crystal; symmetry; system; functional; remark; maximum zone-center phonon frequency (no LO-TO splitting) [cm^-1]; measured
rhombohedral ordered In0.5Ga0.5N; R3m; -; DFT (PBEsol); without LO-TO splitting; 647; -
rhombohedral PdGeS; R3; -; r2SCAN meta-GGA; without LO-TO splitting; 353; -
orthorhombic CsSb2ClF6; Imm2; -; r²SCAN+rVV10; without LO-TO splitting; 541; -
NaLi(BF4)2; P-4; -; r²SCAN+rVV10; without LO-TO splitting; 1141; -
rhombohedral KTlSb2Te4; R-3m; -; r²SCAN+rVV10; without LO-TO splitting; 162; -
beta-NaN3; -; -; DFT (PBEsol); without LO-TO splitting; 2251; -
rock-salt PbSe; Fm-3m; -; DFT (PBEsol); without LO-TO splitting; 54; zone-centre TO phonon 5.5 meV (rock-salt)
CsCl-type TiRu; -; -0.5% biaxial strain in the (001) plane; MACE-MPA-0 (machine-learned potential); without LO-TO splitting; 213; -
monoclinic ScI3Cl2; C2/m; -; r²SCAN+rVV10; without LO-TO splitting; 323; -
tetragonal Ni-Ag-Cu compound NiAgCu2; I4/mmm; -; EAM (force field); without LO-TO splitting; 237; -
2H-SnS2; P-3m1; -; PET-OMat-S+D3(BJ) (machine-learned potential); without LO-TO splitting; 337; highest zone-centre phonon 339 cm⁻¹ (single crystal, room-temperature far-infrared reflectivity)
fluorite-type NbH2; -; +2.4% uniaxial strain along [001]; DFT (PBEsol); without LO-TO splitting; 1286; -
Ru3Cu; P-6m2; -; DFT (PBEsol); without LO-TO splitting; 285; -
Ta2Mo3; R-3m; -; DFT (PBEsol); without LO-TO splitting; 242; -
HfWN; P3m1; -; DFT (PBEsol); without LO-TO splitting; 577; -
zinc blende BeSe; -; -; MACE-MPA-0+D3(BJ) (machine-learned potential); without LO-TO splitting; 478; BeSe (F-43m): highest zone-centre phonon 501 cm⁻¹ (film, Raman scattering)
monoclinic Li3Y(BO3)2; P21/c; -; r2SCAN meta-GGA; without LO-TO splitting; 1322; -
rock salt CaO; Fm-3m; +3% uniaxial strain along [001]; DFT (PBEsol); without LO-TO splitting; 291; unstrained CaO (Fm-3m): highest zone-centre phonon 311 cm⁻¹
trigonal NaSnSbTe3; P3m1; -; r²SCAN+rVV10; without LO-TO splitting; 165; -
rock salt MgS; -; -; DFT-LDA; without LO-TO splitting; 254; highest zone-centre phonon 240 cm⁻¹ (infrared spectroscopy)
LiGaO2; Cmmm; -; SevenNet-l3i5 (machine-learned potential); without LO-TO splitting; 627; -
orthorhombic ordered Mg0.75Zn0.25O; Cmmm; +2.4% biaxial strain in the (001) plane; DFT (PBEsol); without LO-TO splitting; 531; -
cubic Li-Pt-Ga compound Li2PtGa; F-43m; -; PET-OMAD-S (machine-learned potential); without LO-TO splitting; 427; -
rhombohedral yttrium indium nitride (YInN2); R-3m; -; PET-OMat-S+D3(BJ) (machine-learned potential); without LO-TO splitting; 572; -
rock salt LiI; -; +2% uniaxial strain along [001], other dimensions held; DFT (PBEsol); without LO-TO splitting; 166; LiI (Fm-3m): highest zone-centre phonon 144 cm⁻¹ (film, far-infrared transmission)
AlB2-type ZrB2; P6/mmm; at 5 GPa; DFT (PBEsol); without LO-TO splitting; 809; -
tetragonal Fe-Co-Au compound Fe2CoAu; P4/mmm; -; EAM (force field); without LO-TO splitting; 260; -
tetragonal ordered AlP0.5Sb0.5; P-4m2; at 2 GPa; DFT (PBEsol); without LO-TO splitting; 401; -
monoclinic VO2F; P21; -; r²SCAN+rVV10; without LO-TO splitting; 980; -
rhombohedral rubidium nickel selenide (RbNi2Se3); R-3m; -; r2SCAN meta-GGA; without LO-TO splitting; 293; -
L12 Ni3Si; -; -; PET-OMAD-S (machine-learned potential); without LO-TO splitting; 339; -
tetragonal niobium zirconium nitride (NbZrN2); P4/nmm; -; SevenNet-0 (machine-learned potential); without LO-TO splitting; 468; -